First-principles data

crystal	space group	case	theory	remark	result	measured
CaYCrO4	Cmc21	-	r²SCAN+U	-	calculated band gap 3.1 eV	-
SbAsO4	#62	-	DFT-r2SCAN	without LO-TO splitting	highest zone-center phonon frequency 889 cm-1	-
LiSr2CoH6	#225	-	r²SCAN+rVV10	-	net magnetic moment 0.0 μB/atom	-
La2C3	#12	-	r²SCAN+rVV10	-	density 6.20 g/cm³; cohesive energy 6.62 eV/atom; states at Fermi level 0.438 per eV per atom	La2C3 (I-43d): density = 6.079 g/cm³ (X-ray density)
ScMgH4	#166	-	DFT-r2SCAN	-	lowest plasma frequency of any direction 2.76 eV; highest plasma frequency of any direction 4.30 eV; root-mean-square Fermi velocity 4.90 10⁵ m/s; resistivity times mean free path 17.1 10⁻¹⁶ Ω m²; resistivity times mean free path, along the best axis 14.0 10⁻¹⁶ Ω m²; resistivity times mean free path, along the worst axis 31.2 10⁻¹⁶ Ω m²	-
ceria (CeO2)	-	at 6 GPa	DFT-PBEsol	-	lowest optical phonon at the zone centre (negative if imaginary) 303.5 cm⁻¹; mean electronic relative permittivity 7.711; long-wavelength refractive index (mean over directions) 2.777; birefringence (extraordinary less ordinary index) 0.000	CeO2 (Fm-3m) at ambient pressure: electronic permittivity = 5.31 (single crystal, transmissivity and reflectivity); CeO2 (fluorite, Fm-3m) at ambient pressure: refractive index = 2.1 (visible)
Ba2CdP2	#36	temperature: 300	Boltzmann equation in PET-MAD, on a structure that the potential relaxed and DFT didn't	-	mean lattice thermal conductivity at 300 K by the Boltzmann equation in a learned potential 1.76 W/(m K); lattice thermal conductivity in its best direction at 300 K by the Boltzmann equation in a learned potential 2.51 W/(m K); lattice thermal conductivity in its worst direction at 300 K by the Boltzmann equation in a learned potential 1.12 W/(m K); ratio of the best direction's lattice thermal conductivity to the worst's at 300 K by the Boltzmann equation in a learned potential 2.24; mean lattice thermal conductivity with one isotope of each element at 300 K by the Boltzmann equation in a learned potential 1.77 W/(m K); mean width of the phonons, as a share of their frequency, at 300 K by the Boltzmann equation in a learned potential 2.0 %	-
CrCl3	#221	-	DFT-PBE	-	formation energy -0.9 eV/atom	CrCl3 (hexagonal): formation enthalpy = -563.2 kJ/mol, or -1.459 eV/atom (298 K)